NaCa2PuF8 [I4/mmm] | r2SCAN+U | field gradient Vzz (Na): 0.22 ×10²¹ V/m² | field gradient's asymmetry (Na): 0.39 | quadrupole coupling size (Na): 0.547 MHz | highest NQR line (Na): 0.281 MHz | field gradient Vzz (Ca): 0.31 ×10²¹ V/m² | field gradient's asymmetry (Ca): 0.34
tin(IV) sulfide [Fd-3m], -3.6% [001] uniaxial strain | PBEsol | energy relative to the unstrained cell: 4.542 meV/atom | uniaxial stress, positive in tension: -1.684 GPa
NiPNO5 [Pmn21] | r2SCAN+U+rVV10 | hole density of states mass: 11 m_e | effective density of valence states at 300 K: 9e+20 per cm³ | distance to the next valence band of its spin: 0.13 eV
Ba3SrZn4 [P4/mmm] | r2SCAN | reflectance (450 nm): 65 % | reflectance (550 nm): 59 % | reflectance (633 nm): 55 % | reflectance (650 nm): 54 %
ZrRh3Ge2 [P63/mmc], (10-10) surface, 7.3 Å film | HSE06 | calculated band gap: 0.00 eV
potassium metatitanate [Cmcm] | r2SCAN | elastic constant (C11): 101 GPa | elastic constant (C12): 40.7 GPa | elastic constant (C13): 15.8 GPa | elastic constant (C22): 97.6 GPa | elastic constant (C23): 40.8 GPa | elastic constant (C33): 171 GPa
HgZnTe2 [P-4m2], Te vacancy, in the growth that favours it most | r2SCAN+rVV10 with HSE06 band edges (remark: further charges may be stable) | formation energy with Fermi level at valence band top (charge +2): 1.09 eV | formation energy with Fermi level at valence band top (charge 0): 1.43 eV | formation energy with Fermi level at valence band top (charge -1): 2.57 eV | formation energy with Fermi level at valence band top (charge -2): 3.77 eV | formation energy with Fermi level at valence band top (charge -3): 4.96 eV
GdPdCd [P-62m] | r2SCAN | volume: 22.0 Å³ per atom; vs measured: volume 21.67 Å³/atom (diffraction)
Ti/AlAs(001) interface | r2SCAN with HSE06 band edges (remark: this method failed a lab check: a barrier's change between two contacts on one III–V crystal; this method failed a lab check: a barrier's change between two nitrides or other such compounds on Si or Ge) | electron barrier: 0.765 eV | hole barrier: 1.23 eV
Lu2Mn3NiSi4 [C222] | r2SCAN (remark: doubtful) | formation energy: -0.64 eV per atom
ZnSe(110) on a WS2(0001) substrate | r2SCAN+rVV10 with HSE06 band edges | valence offset (film less substrate): -0.70 eV | conduction offset (film less substrate): 0.14 eV
BiMnS2Cl [Pnma] | r2SCAN and PBEsol+U | highest polar longitudinal frequency: 319 cm-1
CuFe2(P2O7)2 [P21/c] | r2SCAN+U | elastic constant (C11): 147 GPa | elastic constant (C12): 41.6 GPa | elastic constant (C13): 26.0 GPa | elastic constant (C22): 114 GPa | elastic constant (C23): 21.5 GPa | elastic constant (C33): 139 GPa
SrCuPb [P63/mmc] | PET-OMAD-S (machine-learned potential) (remark: doubtful: it relaxed to a cell whose proportions differ from the given one's by over 8%) | formation energy: -0.25 eV per atom
InB2 [P6/mmm] | MGGAC | density of states within about 0.2 eV of the Fermi level: 0.252 states/eV per atom | mean Fermi velocity: 13.36 10⁵ m/s
C16H19NO3 [P-1] | r2SCAN+rVV10 | volume: 8.5 Å³ per atom